Within RPBE, ZnO (F-43m) (biaxially strained by +1.5% in the (001) plane) is found to have an E_strained − E_unstrained of 1.639 meV per atom and an average in-plane stress (tensile positive) of 1.412 GPa. Within r²SCAN, GdHgSb2 (C2221) is found to have a heat of formation of -0.6 eV/atom. Within r2SCAN+rVV10, Mo3Se2S4 (P-62m) is found to have a heat of formation of -0.9 eV/atom. Within PBE, a two-dimensional structure of ZrPtS2Se2 (uniaxial strain ε_yy = +0.75%, y in-plane and ⊥ shortest lattice vector) (remark: doubtful) is found to have an electron affinity χ of 4.8 eV. Ge2Sb2Se3S2 (P-3m1) was studied in HSE06, where its calculated E_g^dir equals 0.88 eV and its calculated E_g (with SOC) equals 0.81 eV. Within r²SCAN, KNb3O4F2 (Cm) (NSP calculation) is found to have a heat of formation of -2.6 eV/atom. Within r²SCAN, CdP2 (Pna21) is found to have a theoretical density of 4.13 g/cm^3, a formation energy with respect to competing phases of -45 meV per atom and a cohesive energy E_c of 2.82 eV/atom. Measurements on it find a density of 4.19 g/cm³ (α, single crystal, directly measured density). Within PBEsol, Ga2AlAs3 (P3m1) is found to have an atomic volume of 23 Å3/atom. Within PBE+U, CoF3 (C2/m) is found to have an atomic volume of 14 Å3/atom. When CoF3 (R-3c) is measured, the volume is 12.09 Å³/atom (diffraction). BaSrSbCl (Pnma) was studied in r²SCAN, where its atomic volume equals 36 Å3/atom. Within an optimally tuned hybrid (PBE-based), CsGeI3 (R3m) is found to have a tuned fraction of short-range exact exchange of 41.0 % and a Wannier spread Ω of the orbital used for tuning of 2.71 Å². zinc-blende BeS (-0.5% [110] uniaxial strain) was studied in PBEsol, where its B_0 equals 99 GPa. When unstrained BeS (F-43m) is measured, the bulk modulus is 105 GPa.